First-principles data

Within PBE, lanthanum tantalate (I41/amd) is found to have a volume of 16.8 Å³/atom. In the lab, LaTaO4 (Cmc21) shows a volume of 13.72 Å³/atom (diffraction).
Within HSE06, CsBiHgSe3 (Cmcm) is found to have a calculated band gap of 1.74 eV.
Within PET-OMAD-S+D3(BJ) (machine-learned potential), a sheet of gallium(II) selenide (bilayer, parallel stacking, Se over Se) is found to have a binding energy of the two layers of 0.326 J/m².
YTOS (I4/mmm) was studied in r²SCAN, where its density equals 4.24 g/cm³ and its energy above competing phases equals -34 meV/atom.
potassium lanthanum sulfide (R-3m) was studied in PET-OMat-S (machine-learned potential), where its mean lattice thermal conductivity at 300 K equals 3.053 W/(m K), its lattice thermal conductivity across the c axis at 300 K equals 3.775 W/(m K), its lattice thermal conductivity along the c axis at 300 K equals 1.610 W/(m K) and its mean lattice thermal conductivity at 300 K with a single isotope of each element equals 3.066 W/(m K).
marcasite-type osmium diphosphide (Pnnm) (temperature: 300) was studied in Boltzmann equation in PET-MAD, on a structure that the potential relaxed and DFT didn't, where its mean lattice thermal conductivity at 300 K by the Boltzmann equation in a learned potential equals 36.47 W/(m K), its lattice thermal conductivity in its best direction at 300 K by the Boltzmann equation in a learned potential equals 37.61 W/(m K), its lattice thermal conductivity in its worst direction at 300 K by the Boltzmann equation in a learned potential equals 35.49 W/(m K), its ratio of the best direction's lattice thermal conductivity to the worst's at 300 K by the Boltzmann equation in a learned potential equals 1.06, its mean lattice thermal conductivity with one isotope of each element at 300 K by the Boltzmann equation in a learned potential equals 37.16 W/(m K) and its mean width of the phonons, as a share of their frequency, at 300 K by the Boltzmann equation in a learned potential equals 0.6 %.
Within PBE, SrCaHfGeO6 (F-43m) is found to have a hole mass (harmonic mean over directions) of 1.209 m_e.
Within PBEsol, 3C-silicon carbide (uniaxial strain ∥ [110]: +1.6%) is found to have a lowest optical phonon at the zone centre (negative if imaginary) of 769.7 cm⁻¹.
Within SevenNet-0+D3(BJ) (machine-learned potential), a sheet of gamma-indium monoselenide (R3m) (layer number N = 1) is found to have a cleavage energy of 0.28 J/m2.
GaBP2 (P3m1) was studied in r²SCAN (remark: without LO-TO splitting), where its top optical phonon equals 713 cm-1.
sodium titanium disulfide (R-3m) was studied in PBE, where its calculated band gap equals 0.00 eV.
A sheet of ScSbSeTe2 (180°-twisted bilayer with Se directly above non-interfacial Te) was studied in LDA, where its calculated smallest direct gap equals 0.455 eV.
Within r2SCAN+rVV10, PbLa2S4 (Cc) is found to have a lowest optical vibration at Γ of 36 cm⁻¹ and a highest vibration at Γ, with the longitudinal shift of 290 cm⁻¹.
InAl2NAs2 (I-4m2) was studied in PET-OMAD-S (machine-learned potential), where its elastic constant C44 equals 41.10 GPa, its Poisson's ratio (Hill average) equals 0.325, its Vickers hardness (empirical estimate) equals 5.210 GPa, its longitudinal speed of sound in a polycrystal equals 5.254 km/s, its transverse speed of sound in a polycrystal equals 2.676 km/s and its elastic Debye temperature equals 334.0 K.
Within LDA (VWN), SiSn (R-3m) is found to have a calculated band gap of 0.00 eV.
Sr3NiPtO6 (R-3c) was studied in r²SCAN, where its energy of formation equals -2.14 eV/atom.
Within r²SCAN, BaCu2Sb2 (P4/nmm) is found to have a share of sunlight that a flat surface absorbs of 50 %, a plasmonic quality −ε1/ε2 at 555 nm of 0.00, a reflectance at 555 nm of 34 %, a transmittance of daylight through a film 10 nm thick of 34 % and a contrast of the reflectance between polarisations at 555 nm of 9 points.
beta-LiPb (Pm-3m) was studied in r2SCAN+rVV10, harmonic, where its lowest optical phonon at Γ (negative if imaginary) by r2SCAN equals 253 cm⁻¹, its highest phonon at Γ without the LO shift by r2SCAN equals 253 cm⁻¹, its lowest phonon among the waves that double the cell (negative if imaginary) by r2SCAN equals -31 cm⁻¹, its most imaginary phonon (negative, or 0 if there is none) by r2SCAN equals -31 cm⁻¹ and its top of the phonon spectrum by r2SCAN equals 271 cm⁻¹.
Within r²SCAN, potassium manganate(VII) (I41/a) is found to have a density of 2.77 g/cm³, an energy above competing phases of 13 meV/atom and a cohesive energy of 4.13 eV/atom. In experiments on KMnO4 (Pnma), the density is 2.7 g/cm³ (given as specific gravity) and the cohesive energy is 2203.8 kJ/mol (enthalpy of atomisation at 298.15 K).
SnSi5 (I-4m2) was studied in LDA, where its elastic constant C33 equals 136.5 GPa, its elastic constant C44 equals 61.27 GPa, its Poisson's ratio (Hill average) equals 0.245, its Vickers hardness (empirical estimate) equals 7.802 GPa, its longitudinal speed of sound in a polycrystal equals 6.833 km/s and its transverse speed of sound in a polycrystal equals 3.973 km/s.
Na3Be2Ge3As (Cmcm) was studied in r2SCAN+rVV10, where its energy of formation equals -0.22 eV/atom.
NaBaCuO3 (Cmcm) was studied in HSE06, where its calculated band gap equals 1.71 eV.
Within SevenNet-0 (machine-learned potential), HfWN2 (P-6m2) is found to have a bulk modulus of 477 GPa.
BaAl2Se2S2 (F222) was studied in HSE06, where its calculated least direct gap equals 4.42 eV and its density equals 3.55 g/cm³.